Calculated properties

Crystal  Symmetry  Case  Method  Remark  Result  expt.
ordered In$_{0.875}$Ga$_{0.125}$Se  Cm  2D sheet, 2-layer stack  r2SCAN+D3(BJ)  -  cleavage energy 0.28 J/m2  -
CuLiS  F$\bar{4}$3m  -  PBEsol  -  K$_0$ 77 GPa  -
PuNaCl$_6$  Fm$\bar{3}$m  -  r2SCAN+rVV10  -  total magnetic moment per atom 0.00 Bohr magnetons per atom  -
Ag$_6$SrF$_8$  R$\bar{3}$  -  r2SCAN  -  K$_0$ 61 GPa  -
CrV$_6$Ge  Pm$\bar{3}$  +1.2% strain applied along the [001] axis  MACE-MPA-0 (machine-learned potential)  -  average volume per atom 13.0 Å³ per atom  -
CdBeSi$_2$P$_4$  I$\bar{4}$  electron transport  HSE06 + SOC  -  absolute Seebeck coefficient S(T = 600 K) at doping level N = 1e+18 cm⁻³ -610 μV K⁻¹; absolute Seebeck coefficient S(T = 600 K) at doping level N = 1e+19 cm⁻³ -412 μV K⁻¹; absolute Seebeck coefficient S(T = 600 K) at doping level N = 1e+20 cm⁻³ -222 μV K⁻¹; absolute Seebeck coefficient S(T = 600 K) at doping level N = 1e+21 cm⁻³ -81 μV K⁻¹  -
AlCu$_2$Pd  F$\bar{4}$3m  (110)-oriented surface, 4.2 Å thick layer  TM  -  mean density of states in a window of roughly ±0.2 eV centred on E$_F$ 0.387 states/eV per atom  -
AlPtPdSc  F$\bar{4}$3m  -  r2SCAN  -  reflectance dip wavelength 400 nm; reflectance at the dip minimum 27 %  -
Fe$_2$HgBr$_6$Cl$_2$  P$\bar{3}$  -  r2SCAN+U+rVV10  -  electron band mass 6.60 mₑ  -
AgCa$_2$Si  Fm$\bar{3}$m  -  r2SCAN  -  average volume per atom 23.6 Å³ per atom  -
GaRhRuMn  R3m  at p = 12 GPa  LDA  -  mean density of states in a window of roughly ±0.4 eV centred on E$_F$ 0.648 states/eV per atom; maximum site-projected spin moment 2.853 μ_B  -
IrSb$_2$  P2$_1$/c  -  G0W0 from r2SCAN, with spin-orbit coupling where it matters, at 300 K  -  n-type DOS effective mass m$_d$* at the G₀W₀ level 2.42 mₑ  -
InBiS$_2$  P3m1  -  r2SCAN+rVV10  -  in-plane (ab) hole effective mass 1.0 mₑ; effective mass of holes in the c direction 0.53 mₑ  -
BiPO$_4$  Cmcm  -  r2SCAN  -  calculated E$_g$ 4.37 eV  BiPO4 (P21/c): optical gap = 3.8 eV (from a Tauc plot for an indirect gap, at an unstated temperature, by diffuse reflectance, on a powder)
V$_3$Te$_2$  I4/mmm  -  r2SCAN+rVV10  -  rms displacement of V along c at 298 K 0.090 Å; rms displacement of V perpendicular to c at 298 K 0.090 Å; rms displacement of Te along c at 298 K 0.095 Å; rms displacement of Te perpendicular to c at 298 K 0.090 Å  -
crystalline Mo$_3$W gate electrode on a-HfO$_2$, interfacial oxygen 7 nm⁻²  -  -  r2SCAN  a learned potential made the glass; this method failed its lab check  effective work function (EWF) 4.348 eV  -